Measured properties

## Mg2Pt (I4/mcm, 12 atoms per cell, cell quoted from ICSD entry 245120)
Lab-measured results
conventional cell volume: 225.5 Å³, or 18.79 Å³ per atom

## TbFeC2 (Amm2, Z = 2, polycrystal, powder diffraction)
Lab-measured results
conventional cell volume: 99.41 Å³, or 12.43 Å³ per atom

## SiO2 (β-quartz, P6222, 9 atoms per cell)
Lab-measured results
conventional cell volume: 118.1 Å³, or 13.13 Å³ per atom

## K2HoPWO8 (Ibca, Z = 8, 293 K, diffraction)
Lab-measured results
conventional cell volume: 1647 Å³, or 15.83 Å³ per atom